nickel monoboride (NiB) in Pnma, no. 62 by PET-OMAD-S (machine-learned potential) => lowest Γ-point phonon frequency excluding acoustic modes (imaginary reported as negative) 178.0 cm-1, linear CTE α_avg (300 K) 8.928 ppm/K, Grüneisen parameter at 300 K 1.842, Cp at 300 K 37.66 J/(mol K), entropy at 298.15 K 34.54 J/(mol K) [experimental value: NiB (Cmcm): heat capacity 34.63 J/(mol K) (298.15 K), standard entropy 30.1 J/(mol K) (298 K)]
CdPd2Ca2 in Immm, no. 71 by PET-OMAD-S (machine-learned potential) => lowest Γ-point phonon frequency excluding acoustic modes (imaginary reported as negative) 67.61 cm-1, linear CTE α_avg (300 K) 13.67 ppm/K, Grüneisen parameter at 300 K 1.403, Cp at 300 K 122.70 J/(mol K), entropy at 298.15 K 201.95 J/(mol K)
Heusler HfCu2Al in Fm-3m by DFT-PBEsol => lowest Γ-point phonon frequency excluding acoustic modes (imaginary reported as negative) 138.7 cm-1, linear CTE α_avg (300 K) 10.87 ppm/K, Grüneisen parameter at 300 K 1.757, Cp at 300 K 96.24 J/(mol K), entropy at 298.15 K 137.60 J/(mol K)
BiLa2 in I4/mmm, no. 139 by DFT-PBEsol => lowest Γ-point phonon frequency excluding acoustic modes (imaginary reported as negative) 50.34 cm-1, linear CTE α_avg (300 K) 11.18 ppm/K, Grüneisen parameter at 300 K 1.363, Cp at 300 K 77.49 J/(mol K), entropy at 298.15 K 153.45 J/(mol K)
AuCu3-type Pd3Sc by DFT-PBEsol => lowest Γ-point phonon frequency excluding acoustic modes (imaginary reported as negative) 140.5 cm-1, linear CTE α_avg (300 K) 11.13 ppm/K, Grüneisen parameter at 300 K 2.152, Cp at 300 K 98.84 J/(mol K), entropy at 298.15 K 138.76 J/(mol K)
Ti4CN3 in Pm-3m, no. 221 by DFT-PBEsol => lowest Γ-point phonon frequency excluding acoustic modes (imaginary reported as negative) 279.8 cm-1, linear CTE α_avg (300 K) 6.321 ppm/K, Grüneisen parameter at 300 K 1.767, Cp at 300 K 144.96 J/(mol K), entropy at 298.15 K 109.12 J/(mol K)
AlIn2Sb2As in I-4m2, no. 119 by DFT-PBEsol => lowest Γ-point phonon frequency excluding acoustic modes (imaginary reported as negative) 45.08 cm-1, linear CTE α_avg (300 K) 4.766 ppm/K, Grüneisen parameter at 300 K 0.560, Cp at 300 K 142.02 J/(mol K), entropy at 298.15 K 234.48 J/(mol K)
TaIrRh2 in P4/mmm by DFT-PBEsol => lowest Γ-point phonon frequency excluding acoustic modes (imaginary reported as negative) 124.5 cm-1, linear CTE α_avg (300 K) 6.595 ppm/K, Grüneisen parameter at 300 K 2.253, Cp at 300 K 97.12 J/(mol K), entropy at 298.15 K 130.40 J/(mol K)
hexagonal titanium diboride (TiB2), at 2.5 GPa by DFT-PBEsol => lowest Γ-point phonon frequency excluding acoustic modes (imaginary reported as negative) 532.6 cm-1, linear CTE α_avg (300 K) 4.442 ppm/K, linear thermal expansivity normal to the c-axis at 300 K 3.334 ppm/K, CTE ∥ c at 300 K 6.659 ppm/K, Grüneisen parameter at 300 K 1.267, Cp at 300 K 43.26 J/(mol K) [experimental value: TiB2 (P6/mmm) at ambient pressure: linear thermal expansion coefficient 8 10⁻⁶/K, linear thermal expansion coefficient 6.63 10⁻⁶/K (polycrystal, in the basal plane, 298 to 1023 K, high-temperature X-ray diffraction), heat capacity 44.15 J/(mol K) (298.15 K); TiB2 (hexagonal, P6/mmm) at ambient pressure: linear thermal expansion coefficient 8.6 10⁻⁶/K (along c, 298 to 1273 K)]
Cd2ZnSe3 in I-4m2 by PET-OMAD-S (machine-learned potential) => lowest Γ-point phonon frequency excluding acoustic modes (imaginary reported as negative) 41.49 cm-1, linear CTE α_avg (300 K) 6.026 ppm/K, Grüneisen parameter at 300 K 0.645, Cp at 300 K 144.24 J/(mol K), entropy at 298.15 K 245.64 J/(mol K)
scheelite strontium tungsten oxide (SrWO4) by PET-OMAD-S (machine-learned potential) => lowest Γ-point phonon frequency excluding acoustic modes (imaginary reported as negative) 65.34 cm-1, linear CTE α_avg (300 K) 11.54 ppm/K, Grüneisen parameter at 300 K 1.074, Cp at 300 K 117.00 J/(mol K), entropy at 298.15 K 143.94 J/(mol K) [experimental value: linear thermal expansion coefficient 13.21 10⁻⁶/K (scheelite, along c, 303 K, X-ray powder diffraction), heat capacity 125.5 J/(mol K) (298 K), standard entropy 134 J/(mol K) (298 K)]
ordered Hg0.5Zn0.5Se in R3m, no. 160 by DFT-PBEsol => lowest Γ-point phonon frequency excluding acoustic modes (imaginary reported as negative) 29.75 cm-1, linear CTE α_avg (300 K) 5.272 ppm/K, Grüneisen parameter at 300 K 0.569, Cp at 300 K 48.16 J/(mol K), entropy at 298.15 K 86.34 J/(mol K)
MgGeS3 in R-3, no. 148 by PET-OMAD-S (machine-learned potential) => lowest Γ-point phonon frequency excluding acoustic modes (imaginary reported as negative) 102.1 cm-1, linear CTE α_avg (300 K) 10.62 ppm/K, Grüneisen parameter at 300 K 1.205, Cp at 300 K 113.15 J/(mol K), entropy at 298.15 K 131.95 J/(mol K)
antifluorite Li2S in Fm-3m, at 10 GPa by PET-OMAD-S (machine-learned potential) => lowest Γ-point phonon frequency excluding acoustic modes (imaginary reported as negative) 457.1 cm-1, linear CTE α_avg (300 K) 11.69 ppm/K, Grüneisen parameter at 300 K 1.196, Cp at 300 K 57.12 J/(mol K), entropy at 298.15 K 46.62 J/(mol K) [experimental value: Li2S (Fm-3m) at ambient pressure: standard entropy 61 J/(mol K) (298 K)]
barium dihydride (BaH2) in Fm-3m, no. 225 by PET-OMAD-S (machine-learned potential) => lowest Γ-point phonon frequency excluding acoustic modes (imaginary reported as negative) 570.0 cm-1, linear CTE α_avg (300 K) 15.64 ppm/K, Grüneisen parameter at 300 K 1.140, Cp at 300 K 46.59 J/(mol K), entropy at 298.15 K 58.80 J/(mol K) [experimental value: BaH2 (Pnma): heat capacity 46 J/(mol K) (298 K), standard entropy 63 J/(mol K) (298 K)]
PtLi in P-6m2, no. 187 by DFT-PBEsol => lowest Γ-point phonon frequency excluding acoustic modes (imaginary reported as negative) 200.3 cm-1, linear CTE α_avg (300 K) 12.03 ppm/K, linear thermal expansivity normal to the c-axis at 300 K 7.637 ppm/K, CTE ∥ c at 300 K 20.83 ppm/K, Grüneisen parameter at 300 K 1.598, Cp at 300 K 44.74 J/(mol K)